We ran r2SCAN+U on CoPO4 [Cmcm] and found that its largest atomic moment is 2.99 μB, its magnetisation is 0.00 T and its lead of parallel spins over the best other order is -31 meV per magnetic atom. In experiments on CoPO4 (Pnma), the ordered moment is 3.1 μB (for Co, neutron powder diffraction).
When CsTiI3 [P63/mmc] is calculated with DFT-r2SCAN, the largest atomic moment is 1.58 μB and the magnetisation is 0.00 T.
When D03 Fe3Al is calculated with DFT-r2SCAN, the largest atomic moment is 2.64 μB, the magnetisation is 1.79 T, the size of the spin polarisation at Fermi level is 70 % and the lead of parallel spins over the best other order is 121 meV per magnetic atom. Experiment gives Fe3Al (Fm-3m) an ordered moment of 2.14 μB (ordered bcc, for Fe, Fe site with eight Fe neighbours) and a saturation magnetisation of 1.1 T (293 K).
We ran DFT-r2SCAN on tetragonal BaCaMn2Ge2 [P4/nmm, no. 129] and found that its largest atomic moment is 3.98 μB, its magnetisation is 0.00 T, its size of the spin polarisation at Fermi level is 0.0 % and its lead of parallel spins over the best other order is -237 meV per magnetic atom.
We ran r2SCAN+U on monoclinic CrGeO4 [C2/m, no. 12] and found that its largest atomic moment is 1.79 μB, its magnetisation is 0.41 T, its size of the spin polarisation at Fermi level is 100 % and its lead of parallel spins over the best other order is 6 meV per magnetic atom.
We ran r2SCAN+U on rhombohedral LaYMn2O6 [R3, no. 146] and found that its largest atomic moment is 3.79 μB, its magnetisation is 0.79 T and its lead of parallel spins over the best other order is 63 meV per magnetic atom.
We ran r2SCAN+rVV10 on triclinic K2FeGaO4 [P1, no. 1] and found that its largest atomic moment is 3.51 μB, its magnetisation is 0.00 T and its lead of parallel spins over the best other order is -346 meV per magnetic atom.
When Co3MnO6 [R3] is calculated with r2SCAN+U, the largest atomic moment is 2.66 μB, the magnetisation is 0.00 T and the lead of parallel spins over the best other order is -17 meV per magnetic atom.
We ran DFT-PBE on tetragonal Ba3FeO5 [I4/mcm, no. 140] and found that its largest atomic moment is 2.64 μB, its magnetisation is 0.00 T, its size of the spin polarisation at Fermi level is 0.0 % and its lead of parallel spins over the best other order is -5 meV per magnetic atom.
We ran r2SCAN+U on Mn2Fe3VO8 [R-3m] and found that its largest atomic moment is 3.97 μB, its magnetisation is 0.23 T and its lead of parallel spins over the best other order is -150 meV per magnetic atom.
We ran DFT-r2SCAN on tetragonal FeOsIr4 [P4/mmm, no. 123] and found that its largest atomic moment is 3.02 μB, its magnetisation is 0.00 T, its size of the spin polarisation at Fermi level is 0.0 % and its lead of parallel spins over the best other order is -115 meV per magnetic atom.
We ran DFT-r2SCAN on orthorhombic Sr4MnO5 [Pmmm, no. 47] and found that its largest atomic moment is 2.65 μB, its magnetisation is 0.00 T, its size of the spin polarisation at Fermi level is 0.0 % and its lead of parallel spins over the best other order is -11 meV per magnetic atom.
We ran r2SCAN+U on hexagonal Ra2FeRuO6 [P6_3mc, no. 186] and found that its largest atomic moment is 3.87 μB, its magnetisation is 0.16 T and its lead of parallel spins over the best other order is -87 meV per magnetic atom.
We ran r2SCAN+U on orthorhombic MnPd2F6 [Pnnm, no. 58] and found that its largest atomic moment is 4.18 μB, its magnetisation is 0.00 T and its lead of parallel spins over the best other order is -101 meV per magnetic atom.
When tetragonal Ca2FeCoB2 [P-4m2, no. 115] is calculated with r2SCAN+rVV10 (remark: the magnetic order is undecided), the largest atomic moment is 0.99 μB, the magnetisation is 0.00 T, the size of the spin polarisation at Fermi level is 0.0 % and the lead of parallel spins over the best other order is -3 meV per magnetic atom.
We ran r2SCAN+U on triclinic BeNi2F9 [P1, no. 1] (remark: the magnetic order is undecided) and found that its largest atomic moment is 2.22 μB, its magnetisation is 0.27 T and its lead of parallel spins over the best other order is 0.0 meV per magnetic atom.
When L12 La3In [Pm-3m, no. 221] is calculated with DFT-r2SCAN (remark: the magnetic order is undecided), the largest atomic moment is 0.21 μB, the magnetisation is 0.08 T, the size of the spin polarisation at Fermi level is 16 % and the lead of parallel spins over the best other order is 2 meV per magnetic atom.
We ran r2SCAN+U on rhombohedral SrBiMnFeO6 [R3, no. 146] and found that its largest atomic moment is 3.88 μB, its magnetisation is 0.79 T and its lead of parallel spins over the best other order is 7 meV per magnetic atom.
We ran r2SCAN+U on tetragonal NbMoF6 [P4/mmm, no. 123] and found that its largest atomic moment is 1.72 μB, its magnetisation is 0.08 T, its size of the spin polarisation at Fermi level is 100 % and its lead of parallel spins over the best other order is -67 meV per magnetic atom.
We ran r2SCAN+rVV10 on orthorhombic LiMnAs [Pnma, no. 62] and found that its largest atomic moment is 3.89 μB, its magnetisation is 0.00 T and its lead of parallel spins over the best other order is -400 meV per magnetic atom. Measurements on LiMnAs (P4/nmm) find an ordered moment of 3.72 μB (for Mn, at 1.6 K, by neutron diffraction, on a powder).
When tetragonal RbFe2P2 [I4/mmm, no. 139] is calculated with r2SCAN+rVV10, the largest atomic moment is 2.44 μB, the magnetisation is 0.00 T, the size of the spin polarisation at Fermi level is 0.0 % and the lead of parallel spins over the best other order is -211 meV per magnetic atom.
When tetragonal Rb2CuMnO4 [I-4, no. 82] is calculated with DFT-PBE, the largest atomic moment is 1.49 μB, the magnetisation is 0.17 T and the lead of parallel spins over the best other order is 8 meV per magnetic atom.
We ran DFT-r2SCAN on orthorhombic Cs3CoS3 [Cmcm, no. 63] and found that its largest atomic moment is 2.51 μB, its magnetisation is 0.00 T and its lead of parallel spins over the best other order is -2 meV per magnetic atom.
We ran r2SCAN+U on monoclinic AgFe(SO4)2 [C2/m, no. 12] and found that its largest atomic moment is 4.03 μB, its magnetisation is 0.00 T and its lead of parallel spins over the best other order is -11 meV per magnetic atom.
We ran r2SCAN+U on rhombohedral Mn2TiRuO6 [R3, no. 146] and found that its largest atomic moment is 4.04 μB, its magnetisation is 0.85 T and its lead of parallel spins over the best other order is 23.8 meV per magnetic atom.
We ran r2SCAN+U+rVV10 on trigonal MnFeO2 [P-3m1, no. 164] and found that its largest atomic moment is 4.20 μB and its magnetisation is 0.00 T.
We ran DFT-r2SCAN on cubic Ti2CoCu3In2 [Pn-3m, no. 224] and found that its largest atomic moment is 1.59 μB, its magnetisation is 0.00 T, its size of the spin polarisation at Fermi level is 0.0 % and its lead of parallel spins over the best other order is -41 meV per magnetic atom.
When CoPd2S4 [Fd-3m] is calculated with DFT-r2SCAN, the largest atomic moment is 1.65 μB, the magnetisation is 0.10 T, the size of the spin polarisation at Fermi level is 70 % and the lead of parallel spins over the best other order is 6 meV per magnetic atom.
When KFe4Pa3O12 [Amm2] is calculated with r2SCAN+U, the largest atomic moment is 3.48 μB, the magnetisation is 0.00 T and the lead of parallel spins over the best other order is -45 meV per magnetic atom.
We ran r2SCAN+U on orthorhombic CsMnVF6 [Imma, no. 74] and found that its largest atomic moment is 4.21 μB, its magnetisation is 0.00 T and its lead of parallel spins over the best other order is -4 meV per magnetic atom.
When trigonal Ba2AlRuO6 [P-3m1, no. 164] is calculated with DFT-r2SCAN, the largest atomic moment is 1.38 μB, the magnetisation is 0.00 T and the lead of parallel spins over the best other order is -184 meV per magnetic atom.
When orthorhombic NaFeGeF7 [Imma, no. 74] is calculated with DFT-r2SCAN, the largest atomic moment is 3.35 μB, the magnetisation is 0.00 T and the lead of parallel spins over the best other order is -30 meV per magnetic atom.